[HSE06] C16H12ClNOS in P-1: calculated Eg^dir = 3.80 eV, calculated band gap including spin-orbit coupling = 3.80 eV
[HSE06] PtCrTaO6 in P42nm: calculated Eg^dir = 2.66 eV, calculated band gap including spin-orbit coupling = 2.55 eV
[HSE06] Ti₂Sc₂O₇ in C2/m: calculated Eg^dir = 5.59 eV
[HSE06] Ti₂CrSr₃O₉ in C2/m: calculated Eg^dir = 1.94 eV
[HSE06] VGdO₃ in Pc: calculated Eg^dir = 2.05 eV
[HSE06] Ti₂SrBaO₆ in P4/mmm: calculated Eg^dir = 3.52 eV, calculated band gap including spin-orbit coupling = 3.29 eV, crystallographic density Dx = 5.68 g/cm^3, energy above the lowest-energy combination of other phases = 6 meV/atom; vs experimental value: Ba0.5Sr0.5TiO3 (alloy, Pm-3m): optical gap 3.96 eV (film); Ti2SrBaO6 (alloy, Pm-3m): smallest direct gap 3.96 eV (film, optical transmittance)
[HSEsol] AgInTe2 in I-42d: calculated Eg^dir = 0.96 eV, crystallographic density Dx = 6.04 g/cm^3, energy above the lowest-energy combination of other phases = -51 meV/atom; vs experimental value: smallest direct gap 1.12 eV (300 K, absorption), density 6.12 g/cm³ (chalcopyrite, X-ray)
[HSE06] SnGeMoO₆ in P4₂nm: calculated Eg^dir = 1.99 eV
[HSE06] GaGeI in Cmcm: calculated Eg^dir = 0.92 eV, calculated band gap including spin-orbit coupling = 0.86 eV, calculated Eg^dir (with SOC) = 0.88 eV
[HSE06] MnZnCsF₆ in Imma: calculated Eg^dir = 3.58 eV
[HSE06] AgKCl₂ in Cmcm: calculated Eg^dir = 3.79 eV, calculated band gap including spin-orbit coupling = 3.59 eV
[r2SCAN+rVV10] Ba2CuAgSb2 in P-6m2: calculated Eg^dir = 0.65 eV, calculated band gap including spin-orbit coupling = 0.00 eV
[HSE06] HgCuAgSiTe₄ in I-4: calculated Eg^dir = 1.09 eV
[r2SCAN+U] PuAg₂F₆ in Immm: calculated Eg^dir = 1.16 eV, calculated band gap including spin-orbit coupling = 1.19 eV
[HSE06] Sr2Mn2SnO8 in C2/m: calculated Eg^dir = 3.40 eV, calculated band gap including spin-orbit coupling = 3.33 eV
[r2SCAN+U] NiTiP₂O₈ in R3: calculated Eg^dir = 2.72 eV
[HSE06] IrHfBa₂O₆ in R-3m: calculated Eg^dir = 1.24 eV
[HSE06] Al₆TeO₁₂ in R-3: calculated Eg^dir = 5.09 eV, crystallographic density Dx = 4.76 g/cm^3, energy above the lowest-energy combination of other phases = 52 meV/atom
[HSE06] AmP₃O₉ in C222₁: calculated Eg^dir = 3.67 eV
[an optimally tuned hybrid with spin-orbit coupling] omeiite (OsAs₂) in Pnnm, at the r2SCAN geometry: calculated Eg^dir = 1.14 eV
[HSE06] Cu₂BaP₂Se₆ in P-1: calculated Eg^dir = 2.18 eV, calculated band gap including spin-orbit coupling = 1.99 eV
[HSE06] Ta₂Bi₂PbO₉ in Cmcm: calculated Eg^dir = 3.74 eV, calculated band gap including spin-orbit coupling = 3.03 eV, calculated Eg^dir (with SOC) = 3.62 eV
[HSE06] C₉H₉BrN₂O₄ in P-1: calculated Eg^dir = 3.38 eV, calculated band gap including spin-orbit coupling = 3.35 eV
[HSE06] BaTe in P6₃/mmc: calculated Eg^dir = 2.53 eV, calculated band gap including spin-orbit coupling = 2.15 eV, calculated Eg^dir (with SOC) = 2.24 eV
[HSE06] Mo₂SeS₃ in P3m1: calculated Eg^dir = 1.62 eV
[HSE06] MoYN₃ in Pmc2₁: calculated Eg^dir = 2.58 eV, calculated band gap including spin-orbit coupling = 1.86 eV
[HSE06] Na₃CoCO₇P in P2₁: calculated Eg^dir = 4.88 eV
[HSE06] OsAcLiH₆ in P-6m2: calculated Eg^dir = 1.34 eV, calculated band gap including spin-orbit coupling = 0.51 eV, calculated Eg^dir (with SOC) = 1.22 eV
[HSE06] PuI₂ in P6₃mc: calculated Eg^dir = 0.46 eV
[HSE06] BiSe2 in P1: calculated Eg^dir = 1.61 eV, calculated band gap including spin-orbit coupling = 0.68 eV, calculated Eg^dir (with SOC) = 0.96 eV
[HSE06] Al₅C₃N in P6₃mc: calculated Eg^dir = 2.45 eV
[HSE06] WCoLaNaO₆ in P2₁: calculated Eg^dir = 3.61 eV, calculated band gap including spin-orbit coupling = 3.55 eV